Calculations on monoclinic Bi<sub>2</sub>AlS<sub>4</sub>I in No. 12 with HSE06 yield a computed least direct gap of 2.28 eV, a computed band gap with spin-orbit coupling of 1.55 eV and a computed least direct gap with spin-orbit coupling of 1.55 eV.
With HSE06, we obtain for rhombohedral RbTbIn<sub>2</sub>I<sub>6</sub> in No. 146 (remark: 4f levels left out) a computed least direct gap of 3.18 eV.
Calculations on trigonal hafnium molybdate in No. 164 with GW (G₀W₀@r2SCAN) yield a computed least direct gap of 5.69 eV, a quasiparticle weight at valence top of 0.75, a quasiparticle weight at conduction bottom of 0.80, a computed band gap with spin-orbit coupling of 5.54 eV and a computed least direct gap with spin-orbit coupling of 5.60 eV.
Calculations on tetragonal CaCd<sub>2</sub>ZnSe<sub>4</sub> in No. 121 with HSE06 yield a computed least direct gap of 2.23 eV.
Calculations on orthorhombic SrCaZr<sub>2</sub>O<sub>6</sub> in No. 26 with HSE06 yield a computed least direct gap of 5.53 eV.
With HSE06, we obtain for orthorhombic BaSrYBiO<sub>6</sub> in No. 16 a computed least direct gap of 3.72 eV, a computed band gap with spin-orbit coupling of 3.77 eV and a computed least direct gap with spin-orbit coupling of 3.77 eV.
Calculations on triclinic SiPF<sub>7</sub> in No. 1 with HSE06 yield a computed least direct gap of 7.79 eV.
With HSE06, we obtain for orthorhombic ZrSnSe<sub>4</sub> in No. 36 a computed least direct gap of 1.07 eV, a computed band gap with spin-orbit coupling of 1.01 eV and a computed least direct gap with spin-orbit coupling of 1.05 eV.
With HSE06, we obtain for Ag2HgGeSe4 in I-42m a computed least direct gap of 0.50 eV.
With HSE06, we obtain for monoclinic La<sub>2</sub>Si<sub>3</sub>O<sub>9</sub> in No. 12 a computed least direct gap of 6.39 eV and a computed band gap with spin-orbit coupling of 6.38 eV.
With r2SCAN, we obtain for tetragonal SrCuSF in No. 129 a computed least direct gap of 2.04 eV. Experimentally, SrCuSF (P4/nmm) has a band gap of 3.1 eV.
Calculations on rhombohedral tristrontium aluminate in No. 166 with HSE06 yield a computed least direct gap of 4.95 eV, a computed band gap with spin-orbit coupling of 4.93 eV, a density of 4.06 g/cm³ and an energy above competing phases of 29 meV/atom. Measurements on Sr3Al2O6 (Pa-3) find a band gap of 6.3 eV.
With r2SCAN, we obtain for Ag3ZnF8 in Cm a computed least direct gap of 0.56 eV.
With HSE06, we obtain for monoclinic YPaSe<sub>4</sub> in No. 12 a computed least direct gap of 2.01 eV, a computed band gap with spin-orbit coupling of 1.79 eV and a computed least direct gap with spin-orbit coupling of 1.93 eV.
With HSE06, we obtain for C₁₇H₁₅CdNO₆ in C2/c a computed least direct gap of 4.31 eV and a computed band gap with spin-orbit coupling of 4.27 eV.
With HSE06, we obtain for monoclinic Cs<sub>2</sub>WOF<sub>6</sub> in No. 8 a computed least direct gap of 6.79 eV, a computed band gap with spin-orbit coupling of 6.64 eV, a density of 4.76 g/cm³ and an energy above competing phases of -17 meV/atom.
Calculations on monoclinic C<sub>4</sub>H<sub>8</sub>Cd<sub>3</sub>N<sub>6</sub>O<sub>10</sub>S<sub>2</sub> in No. 14 with HSE06 yield a computed least direct gap of 6.06 eV and a computed band gap with spin-orbit coupling of 5.97 eV.
With HSE06, we obtain for monoclinic C<sub>14</sub>H<sub>8</sub>N<sub>2</sub> in No. 14 a computed least direct gap of 3.44 eV and a computed band gap with spin-orbit coupling of 3.36 eV.
With HSE06, we obtain for FeSn2F11 in Ibam a computed least direct gap of 4.67 eV and a computed band gap with spin-orbit coupling of 4.65 eV.
Calculations on Ruddlesden-Popper barium orthostannate in No. 139 with HSE06+D3 yield a computed least direct gap of 5.09 eV, a density of 6.85 g/cm³ and an energy above competing phases of -28 meV/atom. As measured, Ba2SnO4 (I4/mmm) has a density of 6.4 g/cm³ (nanostructure, experimental, nanocrystalline powder, hydrostatic in toluene).
Calculations on monoclinic Rb<sub>2</sub>NaUS<sub>4</sub> in No. 10 with HSE06 yield a computed least direct gap of 2.32 eV.
Calculations on orthorhombic AuGaS<sub>2</sub> in No. 43 with HSE06 yield a computed least direct gap of 2.99 eV, a computed band gap with spin-orbit coupling of 2.52 eV and a computed least direct gap with spin-orbit coupling of 2.97 eV.
Calculations on GeAtBr in P3m1 with HSE06 yield a computed least direct gap of 2.39 eV, a computed band gap with spin-orbit coupling of 1.78 eV and a computed least direct gap with spin-orbit coupling of 1.82 eV.
Calculations on tetragonal K<sub>2</sub>CaNpF<sub>8</sub> in No. 119 with HSE06 yield a computed least direct gap of 4.16 eV.
With HSE06, we obtain for trigonal Mg<sub>3</sub>Cu<sub>2</sub>Zn<sub>2</sub>P<sub>4</sub> in No. 164 a computed least direct gap of 1.34 eV, a computed band gap with spin-orbit coupling of 0.13 eV and a computed least direct gap with spin-orbit coupling of 1.32 eV.
With HSEsol, we obtain for chalcopyrite lithium indium telluride a computed least direct gap of 2.31 eV. When it is measured, the band gap is 1.46 eV (chalcopyrite).
Calculations on Li6CoBr6Cl2 in R-3m with r2SCAN+U yield a computed least direct gap of 2.84 eV.
Calculations on NaNpCl5 in C2/c with HSE06 yield a computed least direct gap of 3.24 eV.
Calculations on triclinic C<sub>10</sub>H<sub>8</sub>O<sub>2</sub> in No. 2 with HSE06 yield a computed least direct gap of 3.84 eV and a computed band gap with spin-orbit coupling of 3.78 eV.
With r2SCAN+rVV10, we obtain for triclinic C<sub>20</sub>H<sub>14</sub>Br<sub>2</sub>O<sub>2</sub> in No. 2 a computed least direct gap of 3.14 eV.
Calculations on monoclinic Cs<sub>2</sub>GaAlSe<sub>4</sub> in No. 5 with HSE06 yield a computed least direct gap of 3.57 eV and a computed band gap with spin-orbit coupling of 3.55 eV.
Calculations on tetragonal Ca<sub>3</sub>Ta<sub>2</sub>O<sub>8</sub> in No. 88 with HSE06 yield a computed least direct gap of 5.89 eV, a density of 5.91 g/cm³ and an energy above competing phases of 19 meV/atom.